First-principles data

DFT (r2SCAN) run on Nb3Ga2 in P4/mbm, (110) surface, ending in half a plane of Nb2Ga2 over Ga finished: work function = 4.31 eV
r2SCAN+rVV10 run on C11H12FIN4O3 in P1 finished: energy above hull = 299 meV/atom, cohesive energy = 4.73 eV/atom, density = 2.10 g/cm³, formation energy with spin-orbit coupling = -0.259 eV/atom
a Pourbaix diagram (r2SCAN+rVV10, with tabulated energies of ions and oxides) run on Hg3 Se1 Te2 in Imm2, pH: 7 finished: driving force to decompose in water at pH 7 and 1.23 V = 2.04 eV per atom, share of its atoms other than O and H that dissolve or leave as gas at pH 7 and 1.23 V = 33 %, volume of the solids with oxygen that it turns into at pH 7 and 1.23 V, over its own = 1.3
DFT (r2SCAN) run on Ag2 Sc3 Zn7 in R-3m finished: states at the Fermi level = 0.61 per eV per atom
DFT (r2SCAN) run on Mg1 Na2 Se4 Zn2 in C2/m finished: electron mass (at 9° from the normal to the ab plane) = 0.24 m_e, electron mass (across that direction) = 0.20 m_e
r2SCAN+D4 run on I5 La1 O16 V1 in P2_1/c finished: lattice constant a = 7.458 Å, lattice constant b = 18.019 Å, lattice constant c = 12.592 Å, cell angle β = 124.24 degrees
hybrid DFT (HSE06) run on Cu2ZnSiS2Se2 in Fmm2 finished: lattice constant a = 7.564 Å, lattice constant b = 7.696 Å, lattice constant c = 10.90 Å, density = 4.632 g/cm³, mean distance to the nearest neighbour = 2.257 Å, shortest distance from Si to its first shell of neighbours = 2.160 Å
DFT (r2SCAN) run on Co2 La1 Zn3 in Pmma finished: states at the Fermi level per eV per atom of its element (La 5d) = 0.67, states at the Fermi level per eV per atom of its element (La 4f) = 0.077, states at the Fermi level per eV per atom of its element (Co 3d) = 0.63, states at the Fermi level per eV per atom of its element (Zn 3d) = 0.011